DFT results

At the DFT (r2SCAN) level, MgCu6Al8 (space group R-3) shows a volume of 14.8 Å³ per atom.
According to vdW-DF2, PbAlO(BO3) (space group Pnma) has a volume of 12.3 Å³ per atom. As measured, it has a volume of 11.33 Å³/atom (diffraction).